{"compound": "YCaB12", "space_group": "#225", "method": "r2SCAN", "formation energy [eV atom⁻¹]": -0.48}
{"compound": "In7LuSe20", "space_group": "#8", "method": "r2SCAN+rVV10", "formation energy [eV atom⁻¹]": -0.53}
{"compound": "ordered BaN3I0.5Br0.5", "space_group": "#6", "method": "MS0", "remark": "doubtful: it includes the strain energy of another functional's geometry", "formation energy [eV atom⁻¹]": -0.78}
{"compound": "WHgI6", "space_group": "#2", "method": "HSE06+D3", "formation energy [eV atom⁻¹]": -0.11}
{"compound": "Ru2Bi2O7 pyrochlore", "method": "r2SCAN", "formation energy [eV atom⁻¹]": -1.23}
{"compound": "Co4Zr2HfAs4", "space_group": "#6", "method": "r2SCAN", "formation energy [eV atom⁻¹]": -0.67}
{"compound": "MoLaBO6", "space_group": "#4", "method": "r2SCAN", "formation energy [eV atom⁻¹]": -2.83}
{"compound": "Mg4Si", "space_group": "P4/mmm", "method": "r2SCAN", "formation energy [eV atom⁻¹]": 0.01}
{"compound": "NaAsS2", "space_group": "P21/c", "method": "BLYP", "remark": "it relaxed far from the starting structure", "formation energy [eV atom⁻¹]": -0.65}
{"compound": "AgPt9CsGeAs2", "space_group": "#38", "method": "r2SCAN", "formation energy [eV atom⁻¹]": -0.32}
{"compound": "Li2FeCrP2O8", "space_group": "#11", "method": "r2SCAN+U", "formation energy [eV atom⁻¹]": -2.37}
{"compound": "WTaHf2C4", "space_group": "#139", "method": "r2SCAN", "formation energy [eV atom⁻¹]": -0.72}
{"compound": "Mo2Sm2O7", "space_group": "#88", "method": "r2SCAN+U", "formation energy [eV atom⁻¹]": -2.93}
{"compound": "InTlSr2BrCl5", "space_group": "#1", "method": "vdW-DF-cx", "formation energy [eV atom⁻¹]": -2.08}
{"compound": "GaAgBa2", "space_group": "#160", "method": "r2SCAN+rVV10", "formation energy [eV atom⁻¹]": -0.32}
{"compound": "GaPt9Fe2", "space_group": "#123", "method": "r2SCAN", "formation energy [eV atom⁻¹]": -0.35}
{"compound": "P-phase NaNbO3", "space_group": "Pbcm", "experiment": "formation enthalpy -1287 kJ/mol (orthorhombic, 298 K)", "method": "r2SCAN", "formation energy [eV atom⁻¹]": -2.74}
{"compound": "Au2InAlSe4", "space_group": "I-4", "method": "TM", "remark": "doubtful: it includes the strain energy of another functional's geometry", "formation energy [eV atom⁻¹]": -0.26}
{"compound": "In3Pd2", "space_group": "#164", "experiment": "formation enthalpy -285 kJ/mol (300 K, high-temperature direct drop calorimetry)", "method": "revPBE+D3", "formation energy [eV atom⁻¹]": -0.43}
{"compound": "ordered PbHg0.5Zn0.5S2", "space_group": "#156", "method": "PBEsol", "formation energy [eV atom⁻¹]": -0.38}
{"compound": "NaCoCrF6", "space_group": "P-31c", "method": "r2SCAN+U", "formation energy [eV atom⁻¹]": -2.83}
{"compound": "Ca6InGaO2", "space_group": "Fm-3m", "method": "r2SCAN+D3(BJ)", "remark": "doubtful: it includes the strain energy of another functional's geometry", "formation energy [eV atom⁻¹]": -1.57}
{"compound": "δ-Y2S3", "experiment": "formation enthalpy -1180 kJ/mol (298 K)", "method": "r2SCAN", "formation energy [eV atom⁻¹]": -2.40}
{"compound": "Zr2FeNi3", "space_group": "R-3m", "method": "r2SCAN", "formation energy [eV atom⁻¹]": -0.30}
{"compound": "SnNb2O6", "space_group": "C2/c", "method": "HSE06", "formation energy [eV atom⁻¹]": -2.43}
{"compound": "Pb2(BO3)Br", "space_group": "P321", "method": "r2SCAN", "formation energy [eV atom⁻¹]": -1.79}
{"compound": "defect chalcopyrite Ga2HgSe4", "method": "r2SCAN+rVV10", "formation energy [eV atom⁻¹]": -0.60}
{"compound": "RhAu4", "space_group": "Immm", "method": "r2SCAN", "formation energy [eV atom⁻¹]": 0.10}
{"compound": "PbAgICl2", "space_group": "#11", "method": "r2SCAN+rVV10", "formation energy [eV atom⁻¹]": -0.93}
{"compound": "Ni4Sc2YGe4", "space_group": "#71", "method": "r2SCAN", "formation energy [eV atom⁻¹]": -0.79}
{"compound": "Mg8Tl2Te9", "space_group": "#221", "method": "r2SCAN+rVV10", "formation energy [eV atom⁻¹]": -0.85}
{"compound": "AlIn3YN5", "space_group": "#44", "method": "HSE06", "formation energy [eV atom⁻¹]": -0.47}